DFT results

Task: estimate the r2SCAN meta-GGA result for Y3IrPt2In2Sn in Amm2.
Answer: unscreened plasma energy of free electrons 3.56 eV, least unscreened plasma energy over polarisations 2.87 eV, lowest plasmon 14.49 eV, sunlight absorbed by an opaque piece 49 %, daylight through a 10 nm film 26 % and width of hyperbolic range 0.00 eV

Task: estimate the r2SCAN and r2SCAN+rVV10 result for La3InS6 in Cmc21 (remark: signs depend on the cell's orientation).
Answer: Pockels coefficient (r33) 2.35 pm/V, Pockels coefficient (r13) -1.40 pm/V, Pockels coefficient (r23) -1.23 pm/V, Pockels coefficient (r51) -1.20 pm/V and Pockels coefficient (r42) -1.10 pm/V

Q: What does HISS give for trigonal S4Se2TiV2 in No. 164?
A: The largest spin moment on one atom is 1.679 μB.

Task: estimate the r2SCAN meta-GGA result for tetragonal Al2Rh3Zr in No. 123.
Answer: resistivity times mean free path along worst axis 13.3 ×10⁻¹⁶ Ω m²

Q: What does r2SCAN meta-GGA give for rhombohedral calcium metastannate in No. 148?
A: The elastic constant (C15) is 14.5 GPa.

Task: estimate the HSE06 hybrid DFT result for a film of AlSb(110) on InP(110) (remark: this method missed its lab check).
Answer: conduction offset (film less substrate) 0.98 eV

Task: estimate the r2SCAN meta-GGA result for rhombohedral CoCr3Mg2S8 in No. 166 (at T = 600 K).
Answer: median free path (heat carriers) 60 nm, median speed (heat carriers) 3.4 km/s and median lifetime (heat carriers) 14 ps

Q: What does HSE06 with spin–orbit coupling give for electrons in Ag4ZrSe4 in I-42m?
A: The Seebeck coefficient at 600 K (doping 1e+18 per cm³) is -451 μV/K, the Seebeck coefficient at 600 K (doping 1e+19 per cm³) is -258 μV/K and the Seebeck coefficient at 600 K (doping 1e+20 per cm³) is -97 μV/K.

Q: What does DFT (PBEsol) give for Sr2In6Pb in P-3m1?
A: The volume is 28.6 Å³ per atom.

Q: What does r2SCAN meta-GGA give for orthorhombic In2O8PaTa in No. 65?
A: The mean electron mass is 12.00 electron masses.

Task: estimate the HSE06 hybrid DFT result for tetragonal MgNaP in No. 129.
Answer: calculated least direct gap 2.57 eV and calculated band gap with spin-orbit coupling 2.55 eV

Q: What does r2SCAN meta-GGA give for orthorhombic MoSc3 in No. 62?
A: The nearest neighbours (Sc–Mo) is 2.74 Å.

Task: estimate the HSE06+D3(BJ) result for BaBi2O4 in C2/m (+1.2% biaxial strain in the (100) plane).
Answer: lowest optical phonon at the zone centre (negative if imaginary) 42.25 cm⁻¹

Q: What does r2SCAN with spin–orbit coupling give for monoclinic Cl6Cs3InTl2 in No. 12?
A: The valence spin splitting is 0.00 meV, the valence spin splitting coefficient α is 0.00 eV Å, the conduction spin splitting is 0.00 meV and the conduction spin splitting coefficient α is 0.00 eV Å.

Task: estimate the r2SCAN meta-GGA result for tetragonal Ga2In9Sn in No. 123.
Answer: mean Bader charge (In) 0.05 e, mean Bader charge (Ga) -0.14 e and mean Bader charge (Sn) -0.15 e

Q: What does r2SCAN+rVV10 give for monoclinic C6H18I2N2 in No. 14?
A: The energy above hull is 54 meV/atom, the cohesive energy is 3.87 eV/atom, the density is 2.11 g/cm³ and the formation energy with spin-orbit coupling is -0.273 eV/atom.

Task: estimate the PET-OMAD-S (machine-learned potential) result for tetragonal CdCsNaSe2 in No. 119.
Answer: lowest optical phonon at the zone centre (negative if imaginary) 43.47 cm⁻¹

Q: What does r2SCAN meta-GGA give for F on O's site next to a vacancy of O in alpha-quartz GeO2 in P3121?
A: The transition level above valence band (+1/-1) is 3.20 eV.

Task: estimate the OFR2 result for orthorhombic Ge2IrPt5Si in No. 38.
Answer: energy of formation -0.37 eV per atom

Task: estimate the r2SCAN with spin–orbit coupling result for Pt5PbSi in P4/mmm (remark: The undoped crystal's own electrons and holes change the coefficient by 10 μV/K or more up to 10²¹ per cm³ at 300 K, up to 10²¹ at 600 K and up to 10²¹ at 900 K, and the second set's often at heavier doping and lower temperature too. Those values, of which some even have their sign reversed, hang on the overlap, and on giving electrons and holes the same relaxation time. HSE06 gives these bands no gap).
Answer: undoped Seebeck coefficient (300 K) -5 μV/K, undoped Seebeck coefficient (600 K) -8 μV/K and undoped Seebeck coefficient (900 K) -10 μV/K

Task: estimate the r2SCAN meta-GGA result for Be2SiO4 in R-3 (at 300 K).
Answer: lattice thermal conductivity 60 W/(m K), isotopically pure lattice thermal conductivity 61 W/(m K), lattice thermal conductivity in 100 nm grains 23 W/(m K), lattice thermal diffusivity 24 mm²/s, isochoric heat capacity 2.56 MJ/(m³ K) and heat capacity weighted anharmonic linewidth percent of frequency 0.31

Q: What does r2SCAN+rVV10 give for Re(0001)/Ta-terminated ε-TaN-structured TaN(0001)?
A: The work of separation is 6.04 J/m², the work of adhesion (at most twice the metal's surface energy) is 6.04 J/m², the contact angle is 28 degrees and the spacing is 2.11 Å.

Q: What does r2SCAN+rVV10 give for the Mössbauer signal from 155Gd nuclei in tetragonal GdSe4Tl in No. 125?
A: The isomer shift against a source in SmPd3 (Gd) is 0.58 mm/s, the quadrupole coupling (Gd) is 1.39 mm/s, the field gradient Vzz (Gd) is 3.16 ×10²¹ V/m² and the field gradient's asymmetry (Gd) is 0.00.

Q: What does r2SCAN meta-GGA give for tetragonal Ca2O4Zr in No. 91?
A: The lattice thermal conductivity along a at 300 K by the Boltzmann equation in r2SCAN is 8.93 W/(m K), the lattice thermal conductivity along b at 300 K by the Boltzmann equation in r2SCAN is 8.93 W/(m K), the lattice thermal conductivity along c at 300 K by the Boltzmann equation in r2SCAN is 9.91 W/(m K), the free path beyond which half of the heat is carried at 300 K by the Boltzmann equation in r2SCAN is 85.3 nm, the mean lattice thermal conductivity with one isotope of each element at 300 K by the Boltzmann equation in r2SCAN is 9.35 W/(m K) and the share of the heat-carrying phonons' scattering that is by four-phonon collisions at 300 K by the Boltzmann equation in r2SCAN is 2.4 %.

Q: What does r2SCAN with HSE06 band edges give for a F vacancy in cubic F6GaK2Li in No. 225 (growth conditions most conducive to defect formation)?
A: The formation energy with Fermi level at valence band top (charge +1) is -4.53 eV, the formation energy with Fermi level at valence band top (charge 0) is 1.66 eV and the formation energy with Fermi level at valence band top (charge -1) is 8.29 eV.

Q: What does HSE06 hybrid DFT give for MnIr2 in Cmmm (+3.6% uniaxial strain along [010])?
A: The calculated band gap is 0.00 eV.

Q: What does the learned potential PET-OMATPES, at its own relaxed structure and not DFT's give for hexagonal AlAs3Ni3 in No. 194?
A: The volume in a learned potential, at its own relaxed structure is 14.52 Å³ per atom, the formation energy in a learned potential, at its own relaxed structures is -0.292 eV per atom and the energy above rivals in a learned potential, at its own relaxed structures is 114 meV per atom.

Q: What does PBEsol+DMFT give for tetragonal Co4Fe3Si in No. 141?
A: The largest lasting moment of a d shell in the paramagnet is 2.479 μB and the largest instantaneous moment of a d shell is 2.709 μB.

Q: What does r2SCAN meta-GGA give for rhombohedral Ca3Na2O9Ta2 in No. 155?
A: The largest longitudinal e is 0.28 C/m², the largest longitudinal d is 2.9 pC/N, the largest shear d is 6.6 pC/N, the size of hydrostatic d is 0.0 pC/N, the largest longitudinal g is 27.7 mV m/N and the largest thickness coupling k2 is 0.7 %.

Q: What does r2SCAN+rVV10 give for monoclinic C10H16MnO9S in No. 4?
A: The nearest neighbours (H–O) is 0.97 Å, the nearest neighbours (H–C) is 1.08 Å, the nearest neighbours (C–O) is 1.25 Å, the nearest neighbours (C–C) is 1.39 Å, the nearest neighbours (C–S) is 1.77 Å and the nearest neighbours (Mn–O) is 2.14 Å.

Task: estimate the r2SCAN meta-GGA result for orthorhombic AlGa2Ge2PtSc3 in No. 38.
Answer: field gradient Vzz (Ga) -5.53 ×10²¹ V/m², field gradient's asymmetry (Ga) 0.43, quadrupole coupling size (Ga) 22.9 MHz, highest NQR line (Ga) 11.8 MHz, field gradient Vzz (Al) -2.28 ×10²¹ V/m² and field gradient's asymmetry (Al) 0.46

Q: What does r2SCAN meta-GGA give for β-cristobalite silicon(IV) oxide in No. 122 ((001) biaxial strain, ε = +1.6%)?
A: The volume is 15.4 Å³ per atom.
When unstrained SiO2 (P3221) is measured, the volume is 12.55 Å³/atom (diffraction).